Computed values

Y5Ir3 (Cc), neutral Ir-on-Y antisite (6-fold site), 32-atom cell, Y-rich
functional: HSE
remark: doubtful: it includes the strain energy of another functional's geometry
formation energy: 3.08 eV

Li2Ag4P6O18·2H2O (P-1)
functional: r²SCAN
shear modulus: 15.4 GPa
Young's modulus: 41.6 GPa
Poisson ratio: 0.35
density: 3.68 g/cm³
hydrostatic bulk modulus: 44.9 GPa
universal anisotropy index: 0.90

orthorhombic SnLa3S2 (Immm)
functional: r2SCAN+rVV10
electrons per atom (filled shells, La 5d): 2.0
electrons per atom (filled shells, La 4f): 0.2
band centre from the Fermi level (filled shells, La 4f): -2.09 eV
electrons per atom (filled shells, Sn 5s): 1.3
band centre from the Fermi level (filled shells, Sn 5s): -6.96 eV
electrons per atom (filled shells, Sn 5p): 2.9

rhombohedral sodium niobate (R3m)
functional: GGA-PBEsol
volume: 12.4 Å³ per atom
experimental value: NaNbO3 (Pbcm): volume 11.92 Å³/atom (diffraction)